First-principles data

r2SCAN meta-GGA run on NiAl2 (Immm) finished: average DOS within approximately ±0.2 eV of the Fermi level = 0.263 states/eV per atom, ⟨vF⟩ = 7.605 10⁵ m/s
r2SCAN meta-GGA run on CaGa₃Zn (100) (#107), 8.3 Å film finished: average DOS within approximately ±0.2 eV of the Fermi level = 0.414 states/eV per atom
DFT (PBEsol) run on Au₃Ta (#187) finished: average DOS within approximately ±0.2 eV of the Fermi level = 0.453 states/eV per atom, ⟨vF⟩ = 6.096 10⁵ m/s, GH = 38.58 GPa, Young's modulus (Voigt–Reuss–Hill average) = 108.1 GPa, C11 = 224.6 GPa, C12 = 166.5 GPa
rev-vdW-DF2+U run on MnPrSi (#129) finished: average DOS within approximately ±0.2 eV of the Fermi level = 1.329 states/eV per atom, spin polarization ratio near the Fermi energy = 41.37 %, maximum site-projected spin moment = 2.327 μ_B [measured: MnPrSi (Pmmn): ordered moment = 2.86 μB (for Mn, 2 K, neutron powder diffraction)]